First-principles data

When Pt2AgAu5 intermetallic (space group I4/mmm) (uniaxial strain ε = -2% along [110]) is calculated with r²SCAN+rVV10, the calculated band gap is 0.0 eV.

We ran B3PW91 on the sodium calcium cobalt hydride NaCaCoH6 (space group F-43m) and found that its calculated band gap is 4.6 eV.

When Y2Ge2O7 (space group C2/m) ((001)-plane biaxial strain: +2%) is calculated with DFT (r2SCAN), the calculated band gap is 4.6 eV.

When CsYFe2Cl8 (space group P-1) is calculated with hybrid DFT (HSE06), the calculated band gap is 3.7 eV.

We ran DFT (r2SCAN) on LiOH (space group P4/nmm) and found that its calculated band gap is 4.8 eV.

We ran DFT-PBEsol on a (010)-oriented surface of cesium calcium cadmium sulfide Cs2CaCd2S4 (space group C2/m) (d_slab = 4.2 Å) and found that its calculated band gap is 1.9 eV.

When RbPbCrCl6 (space group P312) is calculated with hybrid DFT (HSE06), the calculated band gap is 3.4 eV.

When AgAuN4Te2 (space group P-1) is calculated with HSE06+D3(BJ), the calculated band gap is 0.8 eV.

When the aluminum arsenide AlAs is calculated with HSE06+D3, the calculated band gap is 2.0 eV. As measured, it has a band gap of 2.16 eV.

We ran DFT (r2SCAN) on α-Na3AlF6 and found that its calculated band gap is 8.0 eV.

We ran hybrid DFT (HSE06) on Os2GaAl3 intermetallic (space group Amm2) and found that its calculated band gap is 0.9 eV.

When Cd(NH2)I (space group Pmma) is calculated with r²SCAN+rVV10, the calculated band gap is 2.8 eV.

We ran DFT-PBEsol on a (101) thin film of CaY4Pt5 intermetallic (~10 Å slab cut parallel to the {510} planes of the cubic parent structure) and found that its calculated band gap is 0.0 eV.

When Ta5V (space group P2/m) is calculated with DFT (r2SCAN), the calculated band gap is 0.0 eV.

We ran r²SCAN+rVV10 on C18H17ClN2O2 (space group P-1) and found that its calculated band gap is 1.9 eV.

We ran r²SCAN+rVV10 on C (space group Fd-3m) and found that its calculated band gap is 4.3 eV. In the lab, it shows a band gap of 5.48 eV (diamond, 298 K).

When VTiMoS6 (space group P3m1) is calculated with MS0, the calculated band gap is 0.0 eV.

When the thallium chromium ruthenium oxide TlCrRuO6 (space group P312) is calculated with hybrid DFT (HSE06), the calculated band gap is 1.8 eV.

When the bismuth platinum chloride Bi12PtCl12 (space group P1) is calculated with r²SCAN+rVV10, the calculated band gap is 1.0 eV.

When BaBiO2(NO3) (space group Cm) is calculated with hybrid DFT (HSE06), the calculated band gap is 3.4 eV.

We ran DFT (r2SCAN) on the magnesium protactinium nitride Mg5PaN5 (space group C2/m) and found that its calculated band gap is 0.1 eV.

We ran DFT (LDA) on C4H5NO4Se (space group P-1) (+2.4% uniaxial strain along [010], other dimensions held) and found that its calculated band gap is 2.5 eV.

When In5PAs2Sb2 (space group C2/m) is calculated with HISS, the calculated band gap is 0.0 eV.

We ran SG4 on BaCdIn3 (space group I-4m2) (-1% uniaxial strain along [100]) and found that its calculated band gap is 0.0 eV.

We ran hybrid DFT (HSE06) on V2RuIrRh8 intermetallic (space group C2/m) and found that its calculated band gap is 0.0 eV.

When Ga2Al4AsSb5 (space group P3m1) is calculated with mBEEF, the calculated band gap is 0.7 eV.

We ran r²SCANh on the iridium indium gallium phosphide IrIn8Ga24P31 (space group R3m) and found that its calculated band gap is 1.9 eV.

When the manganese vanadium oxide Mn3VO6 (space group Cmc21) is calculated with hybrid DFT (HSE06), the calculated band gap is 3.0 eV.

When the aluminum bismuth arsenide Al8BiAs7 (space group F-43m) is calculated with hybrid DFT (HSE06), the calculated band gap is 1.3 eV.

We ran hybrid DFT (HSE06) on YFeSi (space group P4/nmm) and found that its calculated band gap is 0.0 eV.

We ran hybrid DFT (HSE06) on a random alloy of CaLu0.5Al1.5O4 (space group Pnma) and found that its calculated band gap is 6.0 eV.

We ran rMS-RPBEl on TaOs intermetallic (space group C2/c) and found that its calculated band gap is 0.0 eV. Measurements on TaOs (phase not stated) find a band gap of 0 eV (a metal, no gap).